Calculated properties

Y2Sc2AlN5 (R3m), -2% uniaxial strain along [1-100]
functional: PET-OMAD-S+D3(BJ) (machine-learned potential)
remark: without LO-TO splitting
top optical phonon: 674 cm⁻¹

Au3 In6 Pd1 (P3m1)
functional: MACE-MPA-0 (machine-learned potential)
remark: without LO-TO splitting
top optical phonon: 148 cm⁻¹

spinel magnesium orthosilicate, uniaxially strained by -1.5% along [111]
functional: r2SCAN meta-GGA
remark: without LO-TO splitting
top optical phonon: 846 cm⁻¹
experiment: unstrained Mg2SiO4 (spinel, Fd-3m): highest zone-centre phonon = 837 cm⁻¹ (powder, micro-Raman)

Cu4 Sb1 (I4/m)
functional: r2SCAN meta-GGA
remark: without LO-TO splitting
top optical phonon: 187 cm⁻¹

Pb1 V3 (Cmcm)
functional: PET-OMAD-S (machine-learned potential)
remark: without LO-TO splitting
top optical phonon: 342 cm⁻¹

Al2 C1 Y6 (Fm-3m)
functional: r2SCAN meta-GGA
remark: without LO-TO splitting
top optical phonon: 444 cm⁻¹

Pd3 Ti2 (C2/m)
functional: EAM (force field)
remark: without LO-TO splitting
top optical phonon: 267 cm⁻¹

portlandite (slaked lime)
functional: HSE06+D3
remark: without LO-TO splitting
top optical phonon: 3873 cm⁻¹
experiment: highest zone-centre phonon = 3645 cm⁻¹ (brucite type, powder, infrared spectroscopy)